Formula; Space group; lab value; Theory; Calculated band gap [eV]
rocksalt BaPo; -; -; DFT (r2SCAN); 1.8
Y2Co2Si; C2/c; -; hybrid DFT (HSE06); 0.0
hexagonal Fe3Se4; P63/m; Fe3Se4 (C2/m): band gap 0 eV (metallic, no gap); DFT (PBEsol); 0.0
rhombohedral Ga2Zn2Ni3; R-3m; -; DFT (r2SCAN); 0.0